{"compound": "MgSn₃Br₈", "space_group": "No. 21", "method": "HSE06 hybrid DFT", "calculated least direct gap [eV]": 1.80, "calculated band gap with spin-orbit coupling [eV]": 1.64, "calculated least direct gap with spin-orbit coupling [eV]": 1.65}
{"compound": "Sr2Sb2O2Se3", "space_group": "C2/m", "method": "r2SCAN meta-GGA", "calculated least direct gap [eV]": 1.02, "calculated band gap with spin-orbit coupling [eV]": 0.88, "experimental value": "Sr2Sb2O2Se3 (P21/c): optical gap = 1.72 eV (at an unstated temperature, by diffuse reflectance, on a powder), band gap = 1.72 eV (powder, diffuse reflectance)"}